Crystal  Symmetry  System  Method  Volume [Å³ per atom]  observed
Ba4GeAs4  P42/nmc  -  r²SCAN+rVV10  33.4  Ba4GeAs4 (P-43n): volume = 33.56 Å³/atom (diffraction)
Ni4Mo5  I4/mmm  +2% uniaxial strain along [110]  PET-OMat-S (machine-learned potential)  13.5  -
Zn6Fe2Mn  C2/m  -  r2SCAN  13.4  -
FeMn3RbO8  Cm  -  r²SCAN+U  11.0  -
Ge7Si  Cm  +1.5% uniaxial strain along [100]  PBEsol  22.8  -
Y2Cs2S3Te  P3m1  -3% biaxial strain in the (0001) plane  SCAN  29.9  -
AcFeIrO6  P312  -  r²SCAN+U  14.0  -
NiSi2S5  Pnma  -  r²SCAN+rVV10  19.7  -
Sn4PtIr3Ca2  P-4m2  -  r2SCAN  21.5  -
Sc2S2Te  I4/mmm  -  PBEsol  22.4  -
AlBe4Np2Si3  P-4m2  -  r2SCAN  14.7  -
V0.75Nb0.25Pt2  Immm  substitutionally disordered alloy  r2SCAN  14.9  -